Calculated properties

## cubic PdLiSi in F-43m, cubic
r2SCAN results
formation energy: -0.33 eV/atom

## hexagonal InN
SevenNet-0 (machine-learned potential) results
formation energy: 0.04 eV/atom
observed: formation enthalpy -4.8 kcal/mol (298 K)

## RbDyO2 in R-3m
r2SCAN results
formation energy: -2.98 eV/atom

## tetragonal WTiTaC3 in I4mm, tetragonal
PET-OMAD-S (machine-learned potential) results
formation energy: -0.55 eV/atom

## orthorhombic OsMn in Pnma, orthorhombic
PBE results
formation energy: -0.01 eV/atom

## rhombohedral UTh3O8 in R-3m, rhombohedral
r2SCAN results
formation energy: -4.06 eV/atom

## rhombohedral Sn3S2Cl2 in R-3m, rhombohedral
r²SCAN+rVV10 results
formation energy: -0.71 eV/atom

## rhombohedral PdLi4H4 in R-3m, rhombohedral
r2SCAN results
formation energy: -0.41 eV/atom

## SrCuAl2Si in P4/nmm
PBE results
formation energy: -0.34 eV/atom

## tetragonal Al4AsBi3 in P-4m2, tetragonal
PBEsol results
formation energy: 0.01 eV/atom

## rhombohedral KBF4 in R3m, rhombohedral
PBE0 results
formation energy: -3.15 eV/atom
observed: KBF4 (Pnma): formation enthalpy -1882 kJ/mol, or -3.251 eV/atom (298.15 K, National Bureau of Standards critical evaluation of thermochemical measurements)

## hexagonal YbLiAs in P-62m, hexagonal, spin-restricted
r2SCAN results
formation energy: -1.21 eV/atom

## tetragonal ordered Mg0.5Hg0.5S in P-4m2, tetragonal
LDA results
formation energy: -0.90 eV/atom

## KGeBr3 in Pna21
r²SCAN+rVV10 results
formation energy: -1.16 eV/atom

## SmAsS in Pnma
r²SCAN+rVV10 results
formation energy: -1.86 eV/atom

## orthorhombic NbTaAsP in Pmm2, orthorhombic, 1/1 superlattice
MACE-MPA-0 (machine-learned potential) results
formation energy: -0.75 eV/atom